{"formula": "orthorhombic CaCo3Si2", "sg": "Imma, #74", "xc": "DFT-r2SCAN", "bulk modulus B [GPa]": 144}
{"formula": "D019 Ti3Al", "xc": "DFT-r2SCAN", "bulk modulus B [GPa]": 121, "experimental value": "bulk modulus = 113 GPa"}
{"formula": "monoclinic Mn3Te4", "sg": "C2/m, #12", "xc": "DFT-r2SCAN", "bulk modulus B [GPa]": 46}
{"formula": "SrO", "sg": "P63/mmc", "xc": "PET-OMAD-S (machine-learned potential)", "bulk modulus B [GPa]": 87, "experimental value": "SrO (Fm-3m): bulk modulus = 90.6 GPa (isothermal, powder XRD compression)"}